Simulation summary

Task: estimate the DFT-PBEsol result for K3OI in Pm-3m.
Answer: lowest zone-center optical phonon frequency (negative if imaginary) 67.53 cm⁻¹, lattice thermal conductivity (κxx + κyy + κzz)/3 at 300 K 0.729 W/mK and lattice thermal conductivity (κxx + κyy + κzz)/3 at 300 K with one isotope per element 0.731 W/mK

Task: estimate the DFT-PBE result for TiSiC2 in P63mc (at 8 GPa).
Answer: lowest zone-center optical phonon frequency (negative if imaginary) 99.29 cm⁻¹

Q: What does DFT-r2SCAN give for rock-salt ZrC in Fm-3m (-1.5% biaxial strain in the (001) plane)?
A: The lowest zone-center optical phonon frequency (negative if imaginary) is 377.0 cm⁻¹, the ρab (phonon-limited, 300 K) is 15.80 μΩ·cm, the e-ph resistivity at 300 K (I ∥ c) is 18.23 μΩ·cm, the λ is 0.188 and the electron MFP at 300 K is 22.93 nm.
Experimentally, unstrained ZrC (Fm-3m) has a resistivity of 42 μΩ cm (298 K) and a resistivity of 70 μΩ cm (298 K).

Task: estimate the DFT-PBEsol result for rhombohedral Ca₂PI in R3̄m.
Answer: lowest zone-center optical phonon frequency (negative if imaginary) 70.63 cm⁻¹, lattice thermal conductivity (κxx + κyy + κzz)/3 at 300 K 2.490 W/mK, 300 K lattice thermal conductivity (LTC) transverse to the c axis 2.888 W/mK, c-axis phonon thermal conductivity κph at T = 300 K 1.692 W/mK and lattice thermal conductivity (κxx + κyy + κzz)/3 at 300 K with one isotope per element 2.499 W/mK

Q: What does DFT-PBEsol give for AlNbCP in P3m1?
A: The lowest zone-center optical phonon frequency (negative if imaginary) is 156.7 cm⁻¹, the ρab (phonon-limited, 300 K) is 32.26 μΩ·cm, the e-ph resistivity at 300 K (I ∥ c) is 16.56 μΩ·cm, the λ is 0.391 and the electron MFP at 300 K is 6.835 nm.

Q: What does MACE-MPA-0 (machine-learned potential) give for orthorhombic WSnS₄ in Imma?
A: The lowest zone-center optical phonon frequency (negative if imaginary) is -154.5 cm⁻¹.

Task: estimate the MACE-MPA-0 (machine-learned potential) result for hexagonal RuMo₃N₄ in P6̄m2.
Answer: lowest zone-center optical phonon frequency (negative if imaginary) 38.95 cm⁻¹

Q: What does PBE+D3(BJ) give for B2 LuAu in Pm3̄m (+1.5% biaxial strain parallel to (001))?
A: The lowest zone-center optical phonon frequency (negative if imaginary) is 88.52 cm⁻¹.

Task: estimate the SevenNet-l3i5 (machine-learned potential) result for hexagonal Mo₂CSi in P6̄m2.
Answer: lowest zone-center optical phonon frequency (negative if imaginary) 121.8 cm⁻¹

Q: What does PET-MAD-S 1.6 (machine-learned potential) give for tetragonal YPS₄ in I4̄?
A: The lowest zone-center optical phonon frequency (negative if imaginary) is 60.38 cm⁻¹.

Q: What does PET-OMat-S (machine-learned potential) give for tetragonal Sc₂CuGa₈ in P4/mmm?
A: The lowest zone-center optical phonon frequency (negative if imaginary) is 64.88 cm⁻¹.

Task: estimate the DFT-PBEsol result for tetragonal Hf₂TiZrN₄ in I4̄m2.
Answer: lowest zone-center optical phonon frequency (negative if imaginary) 127.3 cm⁻¹, ρab (phonon-limited, 300 K) 16.96 μΩ·cm, e-ph resistivity at 300 K (I ∥ c) 22.08 μΩ·cm, λ 0.804 and electron MFP at 300 K 4.089 nm

Task: estimate the DFT-PBEsol result for wurtzite BP.
Answer: lowest zone-center optical phonon frequency (negative if imaginary) 209.6 cm⁻¹, lattice thermal conductivity (κxx + κyy + κzz)/3 at 300 K 433.2 W/mK, 300 K lattice thermal conductivity (LTC) transverse to the c axis 465.9 W/mK, c-axis phonon thermal conductivity κph at T = 300 K 367.7 W/mK and lattice thermal conductivity (κxx + κyy + κzz)/3 at 300 K with one isotope per element 473.4 W/mK
When BP (F-43m) is measured, the thermal conductivity is 350 W/(m K) (300 K) and the thermal conductivity is 490 W/(m K). When BP (zincblende, F-43m) is measured, the thermal conductivity is 4.6 W/(cm K), or 460 W/(m K).

Q: What does DFT-PBEsol give for orthorhombic Ti₂NbMoN₄ in Cmmm?
A: The lowest zone-center optical phonon frequency (negative if imaginary) is -142.1 cm⁻¹.

Task: estimate the DFT-r2SCAN result for rocksalt TaC in Fm3̄m (+1.6% biaxial strain parallel to (001)).
Answer: lowest zone-center optical phonon frequency (negative if imaginary) 485.6 cm⁻¹, ρab (phonon-limited, 300 K) 29.14 μΩ·cm, e-ph resistivity at 300 K (I ∥ c) 19.56 μΩ·cm, λ 1.193 and electron MFP at 300 K 2.948 nm
As measured, unstrained TaC (cubic (A1), Fm-3m) has a resistivity of 25 μΩ cm. As measured, unstrained TaC (fcc, Fm-3m) has a resistivity of 30 μΩ cm (293 K). As measured, unstrained TaC (rock salt, Fm-3m) has an electron–phonon coupling constant of 0.65 (powder, by McMillan's formula, specific heat and Tc with McMillan formula).

Q: What does DFT-PBEsol give for layered hexagonal MgMoN₂ (at a pressure of 4 GPa)?
A: The lowest zone-center optical phonon frequency (negative if imaginary) is 126.5 cm⁻¹, the lattice thermal conductivity (κxx + κyy + κzz)/3 at 300 K is 60.97 W/mK, the 300 K lattice thermal conductivity (LTC) transverse to the c axis is 75.38 W/mK, the c-axis phonon thermal conductivity κph at T = 300 K is 32.14 W/mK and the lattice thermal conductivity (κxx + κyy + κzz)/3 at 300 K with one isotope per element is 76.57 W/mK.